Computed values

formula	space group	theory	incompressibility [GPa]	experiment
ScIrCoGe (scandium iridium cobalt germanide)	F-43m, no. 216	DFT-r2SCAN	174	-
Ca3Pt3Al intermetallic	Cmcm, no. 63	DFT-r2SCAN	77	-
Au4SnBi intermetallic	F-43m, no. 216	DFT-r2SCAN	105	-
antiferroelectric NaCN	Pmmn	DFT-r2SCAN	26	-
NaCl-type terbium nitride	-	DFT-r2SCAN	171	bulk modulus = 176 GPa (high-pressure X-ray powder diffraction to 43 GPa)
TiVMo	Imma	DFT-r2SCAN	183	-
Cd3Te2S	Cc, no. 9	DFT-r2SCAN	46	-
ZrAgGaAl	Pmmm	DFT-r2SCAN	113	-